When Ge, doped with 10^18.5 cm⁻³ Ga, grown at 900 °C is calculated with r2SCAN, the log₁₀(p/cm⁻³) is 18.56, the acceptor ionization energy E$_A$ is 0.00847 eV and the log10 of the solid solubility limit in atoms/cm³ is 20.94.

We ran DFT-PBE on Cr$_4$Pt$_3$Ge (#139) and found that its maximum magnetic moment on an individual atom is 2.74 μ_B, its μ$_{0M}$ is 0.00 T, its spin polarization ratio at the Fermi energy (absolute value) is 0.0 % and its energy change from FM to the most stable non-FM ordering is -404 meV per magnetic atom.

We ran PET-MAD-S 1.6 (machine-learned potential) on AlB2-type NbB2 (P6/mmm) (+1% uniaxial strain along [11-20]) and found that its strain energy is 1.009 meV atom⁻¹ and its uniaxial tensile stress (negative in compression) is 3.519 GPa.

When LiIrSn4 (I4/mcm) is measured, the volume is 20.35 Å³/atom (diffraction). We ran DFT-r2SCAN on LiIrSn4 (I4/mcm) and found that its V/N is 20.8 Å³/atom.

When Ta2O5 (Amm2) is measured, the band gap is 4.0 eV (powder, diffuse reflectance). When Ta2O5 (Cmcm) is calculated with DFT (LDA), the computed lowest direct band-gap energy E$_{dir}$ is 3.157 eV.

We ran DFT-r2SCAN on K$_2$Ca$_3$Ge$_8$ (#12) and found that its mass per unit volume is 3.54 g/cm³ and its atomisation energy per atom is 3.40 eV/atom.

Measurements on SiH (P-3m1) find a volume of 17.15 Å³/atom (diffraction). We ran r2SCAN+rVV10 on SiH (#11) and found that its V/N is 14.2 Å³/atom.

We ran PET-OMat-S (machine-learned potential) on HfTaNb$_2$N$_4$ (#25) and found that its lowest Γ-point phonon frequency excluding acoustic modes (imaginary reported as negative) is 133.3 cm^-1.

When ordered Al$_{0.5}$Sc$_{0.25}$In$_{0.25}$N (#99) is calculated with PET-OMAD-S (machine-learned potential), the lowest Γ-point phonon frequency excluding acoustic modes (imaginary reported as negative) is 14.03 cm^-1.

We ran r2SCAN+rVV10 on TiP-type ZrAs (#194) and found that its mass per unit volume is 6.79 g/cm³, its E$_{hull}$ (compound itself excluded from the hull) is -210 meV atom⁻¹, its atomisation energy per atom is 5.87 eV/atom and its electronic density of states at the Fermi level N(E$_F$) is 0.33 per eV per atom.

We ran DFT-r2SCAN on the (110) facet of alpha-MoSi$_2$ (#139) and found that its surface energy per unit area is 2.30 J/m2.

We ran r2SCAN+rVV10 on Mg3ZrHg5 (P4/mmm) and found that its V/N is 20.5 Å³/atom.

We ran DFT-PBE on Zr$_2$Be (#139) and found that its V/N is 18.5 Å³/atom.

When CsScI3 (P6_3/mmc, no. 194) is calculated with DFT-r2SCAN, the formation energy is -1.54 eV/atom.

We ran DFT-r2SCAN on LiScAuAl (#216) and found that its V/N is 16.4 Å³/atom.

We ran DFT-PBE on the neutral point defect Li$_\text{Y}$ in monoclinic LiYO$_2$ (#14) (32-atom cell) and found that its total magnetization of the cell is 1.999 μ_B and its maximum spin magnetic moment on a single atom is 0.293 μ_B.

When NdCo4B4 (P4_2/n, no. 86) is calculated with r2SCAN+rVV10, the formation energy is -0.40 eV/atom.

When NaGaTe2 (Fdd2, no. 43) is calculated with r2SCAN+rVV10, the V/N is 31.3 Å³/atom.

When CaBiSc3Te4 (P2/m) is calculated with DFT-r2SCAN, the mass per unit volume is 5.36 g/cm³, the E$_{hull}$ (compound itself excluded from the hull) is 13 meV atom⁻¹, the atomisation energy per atom is 4.24 eV/atom and the electronic density of states at the Fermi level N(E$_F$) is 0.05 per eV per atom.

When MnNiGa (P63/mmc) is calculated with DFT-PBEsol, the DOS within ~0.4 eV of E$_F$ is 0.658 states/eV per atom, the spin polarization around the Fermi energy is -24.19 % and the maximum spin magnetic moment on a single atom is 2.886 μ_B.

We ran DFT-r2SCAN on Sr2SnTe3 (Immm) and found that its lowest direct bandgap of the r²SCAN bands used as model input is 1.45 eV.

When TlPb$_2$Te$_2$Br (#71) is calculated with DFT-r2SCAN, the mass per unit volume is 7.32 g/cm³, the E$_{hull}$ (compound itself excluded from the hull) is 29 meV atom⁻¹ and the atomisation energy per atom is 2.90 eV/atom.

We ran r2SCAN+rVV10 on Li$_4$AgCl$_5$ (#139) and found that its formation energy is -1.81 eV/atom.

Experiment gives ZrSSe (P-3m1) a band gap of 1.46 eV (single crystal, n-type, approximate). When a sheet of ZrSSe (P3m1) (1 layer) is calculated with DFT (LDA), the computed energy band gap is 0.53 eV.

When Ag$_2$PdF$_6$ (#164) is calculated with DFT-HSE06, the computed energy band gap is 2.73 eV.

When InSbO$_4$ (#65) is calculated with DFT-r2SCAN, the V/N is 12.3 Å³/atom.

We ran DFT-PBE on TiV$_{12}$ (#87) and found that its formation energy is 0.02 eV/atom.

We ran DFT-r2SCAN on Sr$_2$Pb$_2$CoO$_7$ (#113) and found that its V/N is 17.2 Å³/atom.

We ran DFT-r2SCAN on Li$_3$MgPt$_2$Ge$_2$ (#160) and found that its formation energy is -0.65 eV/atom.

When Ca2TlN (Cmcm) is calculated with DFT-PBEsol, the phonon-limited resistivity along the most conductive direction at 300 K is 46.81 μΩ·cm, the maximum-to-minimum directional resistivity ratio is 47.90, the phonon-limited electrical resistivity at 77 K from the Ziman formula is 19.34 μΩ·cm, the phonon-limited TCR at 300 K is 0.343 % per K, the Drude scattering time τ at 300 K is 5.7 fs and the plasma frequency (PBEsol) is 3.19 eV.

When Zr$_4$Sb$_2$H (#139) is calculated with DFT-r2SCAN, the elastic shear modulus is 36 GPa and the elastic modulus (E) is 99 GPa.

When NiRhH2 (I41/amd) is calculated with DFT-PBEsol, the mass per unit volume is 9.48 g/cm³ and the electronic density of states at the Fermi level N(E$_F$) is 0.81 per eV per atom.